Computed values

Calculations on Ti (Fm-3m) with PBEsol yield a phonon-limited resistivity at 300 K of 36.1 μΩ cm. As measured, Ti (P63/mmc) has a resistivity of 42 μΩ cm (293 K, handbook value).
With r2SCAN, we obtain for L12 ScAl3 (Pm-3m) a phonon-limited resistivity at 300 K of 6.2 μΩ cm.
Calculations on RhPdCuGa (F-43m) with PBEsol yield a phonon-limited resistivity at 300 K of 3.5 μΩ cm.
Calculations on TiCd (P4/nmm) ((001) biaxial strain, ε = +3%) with PBEsol yield a phonon-limited resistivity at 300 K of 37.0 μΩ cm.
Calculations on hexagonal WC (P-6m2) ((10-10) biaxial strain, ε = +2.25%) with PBEsol yield a phonon-limited resistivity at 300 K of 12.4 μΩ cm. Measurements on unstrained WC (P-6m2) find a resistivity of 19 μΩ cm.
Calculations on LaAl4 (I4/mmm) with r2SCAN yield a phonon-limited resistivity at 300 K of 23.5 μΩ cm.
With PBEsol, we obtain for full-Heusler TiRu2Al a phonon-limited resistivity at 300 K of 22.0 μΩ cm.
Calculations on Pt (Fm-3m) (P = 5 GPa) with PBEsol yield a phonon-limited resistivity at 300 K of 7.5 μΩ cm. As measured, Pt (Fm-3m) at ambient pressure has a resistivity of 10.6 μΩ cm (wire).
Calculations on fcc VH2 ((001) biaxial strain, ε = -1.5%) with r2SCAN yield a phonon-limited resistivity at 300 K of 13.8 μΩ cm.
Calculations on Ti2Cd (I4/mmm) with PBEsol yield a phonon-limited resistivity at 300 K of 36.6 μΩ cm.
With PBEsol, we obtain for AlB2-type NbB2 ((11-20) biaxial strain, ε = +2%) a phonon-limited resistivity at 300 K of 10.2 μΩ cm. Experiment gives unstrained NbB2 (P6/mmm) a resistivity of 32 μΩ cm (300 K).
Calculations on LaNi4Zn (P-6m2) with PBEsol yield a phonon-limited resistivity at 300 K of 24.9 μΩ cm.
With PBEsol, we obtain for VWSi4 (Cmmm) (keeping the TaWSi4 lattice) a phonon-limited resistivity at 300 K of 16.8 μΩ cm.
With PBEsol, we obtain for Au (Fm-3m) ((001) biaxial strain, ε = -2%) a phonon-limited resistivity at 300 K of 2.3 μΩ cm. In the lab, unstrained Au (fcc, Fm-3m) shows a resistivity of 2.22 μΩ cm.
Calculations on body-centered cubic Ta ((001) biaxial strain, ε_∥ = +3%, ε_⊥ = 0) with r2SCAN yield a phonon-limited resistivity at 300 K of 19.6 μΩ cm. Measurements on unstrained Ta (bcc, Im-3m) find a resistivity of 12.45 μΩ cm (298 K).
With PBEsol, we obtain for hcp Ag (P63/mmc) a phonon-limited resistivity at 300 K of 1.9 μΩ cm. In experiments on Ag (Fm-3m), the resistivity is 1.59 μΩ cm (DC).